DFT results

ZnNi4O5 [C2/m] / r2SCAN+U and HSE06 / highest polar LO phonon frequency 588 cm⁻¹
DyLiO$_2$ [P2$_1$/c] / r2SCAN meta-GGA / average Bader charge of Li 0.89 e / average Bader charge of Dy 2.14 e / average Bader charge of O -1.51 e
CuN$_4$Sc$_2$Ta [Fmm2] / r2SCAN meta-GGA / density 7.37 g/cm³ / energy relative to competing phases 119 meV/atom / cohesive energy per atom 6.28 eV/atom / DOS at the Fermi level 0.13 per eV per atom
Ge$_2$Ho$_2$Os [C2/m] / r2SCAN meta-GGA / phonon energy at which the cumulative resistivity at 77 K reaches 50% of its total 11 meV
Cd$_2$STe$_3$Zn$_2$ [P3m1] / PET-OMAD-S (machine-learned potential) (remark: without LO-TO splitting) / top zone-centre optical mode 277 cm⁻¹
CaGaInSn [Pmmm] / r2SCAN meta-GGA / intraband plasma frequency 7.21 eV / rms electron group velocity at E$_F$ 11.1 ×10⁵ m/s / λ × ρ$_0$ 11.0 ×10⁻¹⁶ Ω m² / lowest free-carrier plasma energy 6.32 eV / max. plasma freq. 7.95 eV / ρλ along the most favorable axis 9.26 ×10⁻¹⁶ Ω m²
AlMgSc$_2$ [Fm$\bar{3}$m] / r2SCAN meta-GGA / shear modulus μ 47.0 GPa / Young's modulus 115 GPa / Poisson's ratio σ 0.22 / density 2.82 g/cm³ / B 68.0 GPa / universal anisotropy 2.7
Ga$_2$SSe$_2$ [I4$_1$md] / r2SCAN+rVV10 shifted to the HSE06 gap / refractive index in the long-wavelength limit 2.34 / high-frequency dielectric constant 5.46 / RI at 589 nm 2.47 / zero-frequency electronic birefringence Δn(0) 0.002 / optical birefringence at 589 nm 0.020 / Abbe number V$_d$ 13
HfZrTa2NbC5 [Imm2], -3% biaxial strain in the (001) plane / PET-OMAD-S (machine-learned potential) / energy relative to the unstrained structure 36.78 meV/atom / average in-plane stress (σ$_{xx}$ + σ$_{yy}$)/2 (tensile > 0) -18.07 GPa
BCrFe [Ima2] / r2SCAN meta-GGA / optical dielectric constant (real part, 633 nm) 7.0 / imaginary dielectric function ε$_2$(633 nm) 28
In4P3Sb [R3m], (11-20) surface, 8.5 Å film / r2SCAN meta-GGA / calculated E$_g$ (direct) 1.364 eV
Al$_4$Ga$_2$O$_9$ [P$\bar{3}$c1] / r2SCAN meta-GGA / electronic part of the relative permittivity at the r²SCAN level 3.35
Co$_2$IrV [P4/mmm] / r2SCAN meta-GGA / density 12.5 g/cm³
cubic strontium disilicide / r2SCAN meta-GGA / compression modulus 63 GPa; vs experimental value: bulk modulus = 50.3 GPa (SrSi2 type)
FeAuO [Cm] / r2SCAN meta-GGA / density of states at the Fermi level with spin-orbit coupling 0.49 per eV per atom
ilmenite-type zinc metasilicate, +2% biaxial strain in the (10-10) plane / PET-MAD-S 1.6 (machine-learned potential) / volume 9.2 Å³ per atom; vs experimental value: unstrained ZnSiO3 (C2/c): volume = 11.05 Å³/atom (diffraction)